LiSnBr3 (R3c) / r²SCAN+rVV10 / static ε<sub>r</sub> 17.0
Ba<sub>2</sub>ScSbO<sub>6</sub> (Fm-3m) / HSE06, on the structure from r²SCAN, of the electrons alone / n<sub>HSE06</sub> 1.999 / birefringence Δn calculated with HSE06 0.000
CsCl-type ScAg, +3% uniaxial strain along [001] / r²SCAN / volume 20.0 Å3/atom; vs experimental value: unstrained ScAg (Pm-3m): volume = 19.86 Å³/atom (diffraction)
Tl<sub>2</sub>La<sub>2</sub>SnTe<sub>5</sub> (Cm) / r²SCAN+rVV10 / magnetic moment per atom 0.00 μ_B/atom
CoNi (R-3m), (11-20) surface, 6.1 Å film / DFT-LDA (remark: doubtful) / electron spin polarization in an energy window around E<sub>F</sub> -75.08 %
NaGaTeSe (Cc), wavelength: 2090 / crystal optics for second-harmonic generation (r²SCAN+rVV10's bands, shifted to HSE06's gap) / birefringence value (Δn) at λ = 2090 nm 0.114 / minimum phase-matchable second-harmonic wavelength λ<sub>SH</sub> 628 nm
rock-salt BP / TPSS (remark: doubtful: it includes the strain energy of another functional's geometry) / E − E<sub>ZB</sub> 1104 meV/atom
h-ZrRuP / r²SCAN / crystallographic density D<sub>x</sub> 8.12 g cm⁻³ / energy relative to competing phases 17 meV/atom / crystal binding energy relative to isolated atoms 6.33 eV per atom / N(E<sub>F</sub>) 0.76 per eV per atom
YTaO<sub>4</sub> (Cmc2<sub>1</sub>) / GW (G₀W₀@r²SCAN) / computed band gap 5.65 eV; vs experimental value: YTaO4 (phase not stated): optical gap = 5.2 eV (luminescence excitation spectrum)
BaIn2Br4 (Pmmn) / r²SCAN+rVV10 / vertical energy spacing from the valence band edge to the next band below 0.06 eV / smallest splitting between the lowest and next conduction bands near the conduction band minimum 0.35 eV / smallest separation ΔE<sub>min</sub> to the next band for near-edge hole states 0.00 eV / mean valence-band hole mass parallel to the layers 0.32 m0
CuAlSn<sub>2</sub>P<sub>4</sub> (I-4) / HSE / volume 22.1 Å3/atom
WMo<sub>2</sub> (I4/mmm) / GGA-PBEsol / volume 15.4 Å3/atom